First-principles data

formula  symmetry  case  method  remark  atomic volume [Å^3/atom]  lab value
tetragonal Ta3W5  P4/mmm  -  r2SCAN meta-GGA  -  16.6  -
hexagonal ordered W0.5Mo0.5SSe  P-6m2  -  rev-vdW-DF2  -  19.2  -
rhombohedral In6AlAs6Sb  R3m  at 1 GPa  PET-MAD-S 1.6 (machine-learned potential)  -  27.9  -
tetragonal ZrTiSi  P4/nmm  -  r²SCAN+D3(BJ)  -  17.3  -
pyrite-type nickel disulfide  Pa-3  -  BLYP  -  16.3  volume = 15.33 Å³/atom (diffraction)
monoclinic CuRhAsO6  Cc  -  r²SCAN+U  -  10.3  -
tetragonal Ti4MnIn3  P4/mmm  -  r2SCAN meta-GGA  -  17.6  -
triclinic Mg5CdS2Se2Te2  P1  -  r2SCAN meta-GGA  -  27.6  -
monoclinic RbTaSI4  C2  -  r2SCAN meta-GGA  -  39.5  -
monoclinic TaNb3SbN3  Cm  -  HSE06 hybrid DFT  -  14.2  -
orthorhombic BaSm2ZnO5  Pnma  -  HSE06+D3  -  14.1  volume = 14.66 Å³/atom (diffraction)
orthorhombic SiSe2 (silicon diselenide)  C2221  -  rev-vdW-DF2  -  28.5  SiSe2 (Ibam): volume = 28.28 Å³/atom (diffraction)
orthorhombic Y2ScRh  Imm2  -  r2SCAN meta-GGA  -  24.4  -
monoclinic ordered Zr0.5Ti0.5Se2  P2/m  -3% uniaxial strain along [010]  HSE06+D3(BJ)  -  21.6  unstrained Zr0.5Ti0.5Se2 (P2/m): volume = 23.13 Å³/atom (diffraction)
monoclinic Cs2Cd2SnTe4  C2/m  -2% uniaxial strain along [100]  MACE-MPA-0 (machine-learned potential)  -  39.9  -
cubic Na2LiGaF6  Fm-3m  -  PET-MAD-S 1.6 (machine-learned potential)  -  11.2  -
tetragonal Sr5Cu2O8  I4/mmm  -  r2SCAN meta-GGA  -  14.1  -
monoclinic ordered GaInSe1.5Te1.5  P2/m  -  HSE06+D3(BJ)  -  25.0  -
monoclinic Na2(OH)I  P21/m  -  r2SCAN meta-GGA  -  19.3  -
triclinic TiV15O24  P1  -  r2SCAN meta-GGA  -  10.0  -
rhombohedral Ti3N4 (titanium(IV) nitride)  R-3m  -  DFT (PBEsol)  -  9.7  -
L10 manganese aluminum  -  -2.4% biaxial strain in the (110) plane  HSE06 hybrid DFT  doubtful  14.7  -
hexagonal Hf2Ti  P63/mmc  -  r2SCAN meta-GGA  -  20.6  -
tetragonal Sn3Ge2Pb  I-4m2  -  SevenNet-0 (machine-learned potential)  -  33.7  -